Laboratory data

compound	volume of the unit cell (experimental)
CaSe (Fm-3m, 8 atoms per cell)	206.6 Å³, or 25.83 Å³ per atom
C13H14N2O6 (P1, Z = 1, 295 K, diffraction)	344.6 Å³, or 9.85 Å³ per atom
LiZnP (F-43m, 12 atoms per cell, powder, X-ray diffraction)	190.2 Å³, or 15.85 Å³ per atom
Ba2ScUO6 (Fm-3m, Z = 4, experimental value quoted from Galasso)	612 Å³, or 15.30 Å³ per atom
UN2 (C1, Fm-3m, 12 atoms per cell)	148.8 Å³, or 12.40 Å³ per atom
Cs2HgBr4 (Pnma, Z = 4, 295 K, diffraction)	1137 Å³, or 40.61 Å³ per atom
DyCuMo2O8 (Pbca, 96 atoms per cell, diffraction)	1443 Å³, or 15.03 Å³ per atom
Hf9Ni11 (I4/m, Z = 2, XRD)	625.9 Å³, or 15.65 Å³ per atom
BiI (C2/m, Z = 8, diffraction)	636.5 Å³, or 39.78 Å³ per atom
Ni3Al (γ', Pm-3m, Z = 1)	45.5 Å³, or 11.37 Å³ per atom
CdSe (sphalerite, F-43m, 8 atoms per cell, 298 K)	221.4 Å³, or 27.68 Å³ per atom
NaO2 (Pa-3, Z = 4, X-ray diffraction)	162.8 Å³, or 13.56 Å³ per atom
LiFePO4 (olivine, Pnma, 28 atoms per cell, Pnma setting, powder XRD refinement)	290.3 Å³, or 10.37 Å³ per atom
AuCd (high-temperature, CuZn structure, Pm-3m, Z = 1)	36.69 Å³, or 18.35 Å³ per atom
AgBiSe2 (P-3m1, Z = 3, diffraction)	297.6 Å³, or 24.80 Å³ per atom
LiBH4 (hexagonal, P63mc, 12 atoms per cell, high-temperature phase, above about 105 C)	110.3 Å³, or 9.19 Å³ per atom
CaGa2Se4 (Fddd, Z = 32, diffraction)	5599 Å³, or 25.00 Å³ per atom
Cs3Ho2Br9 (R-3c, hexagonal axes, Z = 6, diffraction)	2998 Å³, or 35.69 Å³ per atom
LuN (NaCl type, Fm-3m, 8 atoms per cell)	107.8 Å³, or 13.48 Å³ per atom
Li6YbB3O9 (P21/c, Z = 4, diffraction)	737.8 Å³, or 9.71 Å³ per atom
GaMo4Se8 (R3m, hexagonal axes, Z = 3, 30 K, diffraction)	787.4 Å³, or 20.19 Å³ per atom
ZrO2 (cubic, Fm-3m, Z = 4, CaO-stabilized, rounded value)	132.7 Å³, or 11.05 Å³ per atom
C7H7MgNO6 (C2/c, Z = 4, 100 K, diffraction)	836.7 Å³, or 9.51 Å³ per atom
ZrFe6Ge6 (P6/mmm, Z = 1, diffraction)	176.7 Å³, or 13.59 Å³ per atom